Computed values

GGA-PBEsol predicts that N$_2$OSiTi (Cc) (remark: doubtful) has a harmonic average of the effective mass of holes over crystal directions of 2.186 m_e. r²SCAN predicts that GeMgRh$_2$ (Fm$\bar{3}$m) has a net magnetic moment μ of 0.00 μB/atom. HSE predicts that CuAuI4 (P2/c) (no spin) has a calculated smallest direct band-gap energy E$_g$,dir of 0.58 eV and a calculated density of 5.25 g/cm³. LDA (VWN) predicts that F$_6$NaRhTl$_2$ (Fm$\bar{3}$m) (remark: doubtful) has a harmonic average of the effective mass of holes over crystal directions of 7.649 m_e. GGA-PBE gives AuKSn (P6$_3$/mmc) a calculated density of 5.81 g/cm³, a ΔE vs. competing phases of 105 meV per atom, a cohesive energy E$_c$ of 2.60 eV atom⁻¹ and a DOS at the Fermi level of 0.87 per eV per atom. MACE-MPA-0 (machine-learned potential) gives a nanosheet of NbS$_2$ (under an in-plane biaxial strain of +3%) a strain energy per atom of 16.54 meV per atom and a mean normal membrane stress (tension positive) of 2.683 N/m. r2SCAN+U predicts that F$_9$K$_2$Ni$_3$ (Cmmm) has a formation energy from the elements of -2.43 eV atom⁻¹. r²SCAN gives RbKYTaO5 (P4/nmm) a calculated density of 5.37 g/cm³, a ΔE vs. competing phases of 17 meV per atom and a cohesive energy E$_c$ of 6.03 eV atom⁻¹. r²SCAN predicts that Co$_7$Lu$_2$ (R$\bar{3}$m) has a calculated electronic band gap of 0.00 eV. r²SCAN predicts that HNaO (Pnma) has a bulk modulus of 30 GPa. optB86b-vdW gives NaHoO2 (R-3m) a formation energy from the elements of -2.99 eV atom⁻¹. r2SCAN+D3(BJ) predicts that LiZnN (F-43m) has a volume per atom of 9.5 A^3/atom. In the lab, it shows a volume of 9.67 Å³/atom (diffraction). r²SCAN gives Ba$_2$F$_2$O$_2$ (C2/m) a formation energy from the elements of -3.12 eV atom⁻¹. r2SCAN+rVV10 predicts that YbBrCl (Pnma) has a calculated electronic band gap of 0.95 eV. r2SCAN+rVV10 gives InN$_3$Sc$_2$ (I4/mmm) ((001) biaxial strain, ε = +1.5%) a strain energy per atom of 5.905 meV per atom and an average in-plane stress (tensile positive) of 5.440 GPa. DFT-LDA gives FeH$_7$LiMg (Pmn2$_1$) (compare: mixture) a V$_{LDA}$ of 6.50 A^3/atom and an energy of formation ΔE$_f$ (DFT-LDA) of -0.397 eV atom⁻¹. r2SCAN+rVV10 predicts that Ag$_5$Fe$_3$In$_2$S$_{10}$ (Pm) has a calculated density of 4.77 g/cm³, a ΔE vs. competing phases of 29 meV per atom and a cohesive energy E$_c$ of 3.78 eV atom⁻¹. HSE predicts that TiSnO4 (I41md) has a calculated smallest direct band-gap energy E$_g$,dir of 3.44 eV. r²SCAN predicts that Rb2PbSnH2 (R3m) has a volume per atom of 30.9 A^3/atom. DD-RSH-CAM with spin-orbit coupling gives ordered Cd$_{0.75}$Zn$_{0.25}$S (P$\bar{4}$3m) a calculated energy by which the lowest direct gap exceeds the band gap with the DD-RSH-CAM functional of 0.00 eV. r²SCAN gives BK$_2$Pt$_4$ (I4/mmm) a formation energy from the elements of -0.28 eV atom⁻¹. mBJ gives GeHf$_3$O$_8$ (Pmmm) a calculated electronic band gap of 3.40 eV. r²SCAN predicts that CoGaRh$_2$ (P4/mmm) has a volume per atom of 13.3 A^3/atom. r²SCAN gives CuKTe (P6$_3$/mmc) (temperature: 600, doping: 20) an electron conductivity effective mass m*$_c$ (n = 10²⁰ cm⁻³, T = 600 K) of 0.31 m_e, a N$_v$*K* for electrons (n = 10²⁰ cm⁻³, T = 600 K) of 1.8, a peak thermoelectric power factor (PF) for electrons along the most favorable axis at 600 K with a constant relaxation time of 10 fs of 51.1 μW/(cm K²), a hole conductivity effective mass m*$_c$ (p = 10²⁰ cm⁻³, T = 600 K) of 0.44 m_e, a p-type Fermi surface complexity factor N$_v$*K* at 10²⁰ cm⁻³ and 600 K of 2.1 and a best-axis power factor S²σ at optimal hole doping at 600 K for a relaxation time of 10 fs of 30.7 μW/(cm K²). r²SCAN predicts that Pd$_3$S$_4$Tl$_2$ (Fddd) has a net magnetic moment μ of 0.00 μB/atom. r2SCAN, with polar phonons by Feynman's polaron gives Cr$_2$NaO$_8$Sc (I$\bar{4}$m2) an effective mass of the large electron polaron of 1.986 m_e. r2SCAN+rVV10 gives LiMoN2 (R3m) a formation energy from the elements of -0.67 eV atom⁻¹. Experiment gives LiMoN2 (R3) a formation enthalpy of -390 kJ/mol (high-temperature calorimetry). PBE+D3 gives F$_4$O$_2$P$_2$ (P2$_1$) a volume per atom of 16.4 A^3/atom. r²SCAN predicts that BCoW$_2$ (Cmcm) has a calculated density of 15.20 g/cm³, a ΔE vs. competing phases of 332 meV per atom, a cohesive energy E$_c$ of 6.66 eV atom⁻¹ and a DOS at the Fermi level of 0.59 per eV per atom. GGA-PBEsol gives L12 GeNi$_3$ (+0.8% strain applied along the [111] axis) a length of lattice vector a of 3.530 Å, a calculated density of 9.393 g/cm³, an average nearest-neighbor distance ⟨d$_{NN}$⟩ of 2.487 Å, a distance from germanium to the closest atom in its first coordination shell of 2.487 Å, a longest Ge bond length in the first coordination shell of 2.504 Å and an average transverse strain of -0.207 %. When unstrained GeNi3 (Pm-3m) is measured, a = 3.572 Å. GGA-PBEsol predicts that Cu$_2$LiPt (P4/mmm) has a formation energy from the elements of -0.25 eV atom⁻¹. GGA-PBE predicts that Ca3NSb (Pm-3m) (-1% biaxial strain in the (111) plane) has a CBM effective mass of 0.14 m_e.